Simulation summary

Formula	Symmetry	Case	experiment	Method	Result
GaSb-based alloy (AlSb fraction: 35%, dopant: Si, doping level: 10^18.5/cm³, growth temp.: 700 °C, anion share: 0)	-	-	-	VASP (PBEsol with hybrid band edges)	log₁₀ of the free-hole density n_h in cm⁻³ 18.50; log₁₀ solid solubility (cm⁻³) 19.58; dopant chemical potential relative to saturation -0.419 eV
GdSbTe	P4/nmm, no. 129	-	-	r2SCAN+rVV10	net magnetization 0.00 μB per atom
wurtzite SiGe	P63mc	+2.4% biaxial strain in the (0001) plane	-	Tersoff (force field)	strain-induced change in total energy 14.72 meV atom⁻¹; average in-plane stress (tensile positive) 4.451 GPa
MgAu6Sb	Fm-3m	-	-	r2SCAN+rVV10	E_f -0.09 eV/atom
Heusler Li2CaSn	-	-	-	r2SCAN	1/α at 30.4 nm (TDDFT) 27.1 nm; 1/α at 58.4 nm (TDDFT) 290.5 nm; reflectivity at 30.4 nm (TDDFT) 0.39 %; reflectivity at 58.4 nm (TDDFT) 0.10 %
CuAlSi2As4	I-42m, no. 121	-	-	HSE06	calculated E_gap 0.69 eV
vanadium(IV) sulfide	P-3m1, no. 164	2D sheet, 1L	-	LDA	energy of cleavage 0.35 J m⁻²
SrCaTe2	Pnma	-	-	PBE	E_f -1.67 eV/atom
KSr3GeCl3	Pm-3m, no. 221	-	-	HSEsol	calculated min. direct gap 0.49 eV; ρ_calc 3.35 g/cm^3; energy relative to the most stable decomposition products 12 meV atom⁻¹
Ti2TaRu3	P4/mmm, no. 123	-	-	r2SCAN	volume per atom 14.8 A^3/atom
BeCr2O7	P4_2/m, no. 84	nonmagnetic calculation	-	r2SCAN+U	calculated E_gap 2.51 eV
boron nitride	F-43m, no. 216	-1.2% strain applied along the [110] axis	unstrained BN (cubic, F-43m): band gap = 6.0 eV (uncertainty 0.5 eV, X-ray emission spectra)	GW (G₀W₀@PBE)	calculated E_gap 5.95 eV
zinc aluminum selenide	I-4, no. 82	-	band gap = 3.52 eV (13 K, optical energy gap), density = 4.37 g/cm³ (direct experimental density, not x-ray)	HSE06	calculated min. direct gap 3.28 eV; ρ_calc 4.23 g/cm^3; energy relative to the most stable decomposition products -18 meV atom⁻¹
LiPt8Ga16	Fm-3m	-	-	r2SCAN	E_f -0.64 eV/atom
potassium iododichloride	R-3m, no. 166	-	-	GW (G₀W₀@PBE)	calculated direct gap E_g,dir 4.593 eV
Nb2W2CN	P4mm, no. 99	-	-	RPBE	density of states within about 0.2 eV of the Fermi energy 0.357 states/eV per atom
HgF2	Fm-3m	-	-	HSE06	calculated min. direct gap 2.90 eV
CaReSiO5	C2/c, no. 15	-	-	r2SCAN	net magnetization 0.00 μB per atom
Th3Pd3As4	I-43d, no. 220	-	-	r2SCAN+rVV10	ρ_calc 10.22 g/cm^3; energy relative to the most stable decomposition products -13 meV atom⁻¹; cohesive energy 5.70 eV/atom
sodium metatantalate	R3m, no. 160	-	-	r2SCAN, of the electrons alone, at long wavelengths	real part of the refractive index 2.139; refractive index anisotropy (Δn) 0.014
CsTlO2	I-42d, no. 122	-	-	HSE06+D3	volume per atom 21.0 A^3/atom
sphalerite zinc monoselenide	-	biaxially strained by -0.8% in the (001) plane	-	rSCAN	strain-induced change in total energy 0.952 meV atom⁻¹; average in-plane stress (tensile positive) -0.685 GPa
MoRhAl2	P4/mmm, no. 123	-	-	PBEsol	elastic constant C13 141.4 GPa; elastic constant C33 317.7 GPa; elastic constant C44 118.3 GPa; unscreened plasma energy averaged over polarisation directions 6.257 eV; ħω_p,ab 5.692 eV; unscreened plasma frequency along c 7.256 eV
ScHfN2	P4/mmm	-	-	r2SCAN	ρ_calc 9.14 g/cm^3; energy relative to the most stable decomposition products -5 meV atom⁻¹; cohesive energy 7.10 eV/atom; total density of states (TDOS) at E_F 0.21 per eV per atom
rubidium ozonide	P2_1, no. 4	-	-	r2SCAN	maximum on-site magnetic moment 0.29 μB; magnetic polarization J 0.00 T; energy by which FM order is favored over the best competing order -1 meV per magnetic atom
zinc-blende gallium monophosphide	F-43m, no. 216	-	band gap = 2.3 eV (zincblende, 300 K)	HSE06+D3(BJ)	calculated E_gap 2.25 eV
ScCuS2	P3m1, no. 156	at 1.5 GPa	-	PBE	ε_s 20.1
FeRhO4	I41md	-	-	r2SCAN+U	volume per atom 10.2 A^3/atom
lanthanum monoarsenide	Fm-3m, no. 225	at the lattice parameters of LaP	-	PBE	calculated E_gap 0.00 eV
NbRu2Al	Fm-3m, no. 225	at 12 GPa	NbRu2Al (Fm-3m) at ambient pressure: volume = 14.43 Å³/atom (diffraction)	LDA	volume per atom 13.5 A^3/atom
SrCu2Ge2	I4/mmm	-	-	LDA	density of states within about 0.2 eV of the Fermi energy 0.321 states/eV per atom
Ta2S3	P-31m, no. 162	-	-	r2SCAN+rVV10, from the Fermi surface	mean free-carrier plasma frequency ω_pl 2.38 eV